Calculated properties

HfCuPb (space group Pnma)
functional: DFT (PBEsol)
cell volume per atom: 18.9 Å³/atom

ordered MgSe0.2Te0.8 (space group I-4m2), (001) biaxial strain, ε = -1%
functional: PBEsol+D3
cell volume per atom: 31.4 Å³/atom

SbAs3S4F6 (space group Pbcm)
functional: r2SCAN+rVV10
cell volume per atom: 20.1 Å³/atom
measured: volume 21.02 Å³/atom (diffraction)

IrCuSi2 (space group C2/c)
functional: DFT (r2SCAN)
cell volume per atom: 14.2 Å³/atom

CdHe2HfF6 (space group Fm-3m)
functional: SevenNet-l3i5 (machine-learned potential)
cell volume per atom: 15.4 Å³/atom

W2Mo (space group Cmcm), (001) biaxial strain, ε = +0.8%
functional: DFT (r2SCAN)
cell volume per atom: 16.0 Å³/atom

C8H6N2O2Se4 (space group P-1), 1.5 GPa
functional: rVV10
cell volume per atom: 12.0 Å³/atom

BaSrMg2SeS3 (space group Pmm2)
functional: r2SCAN+D3(BJ)
cell volume per atom: 24.8 Å³/atom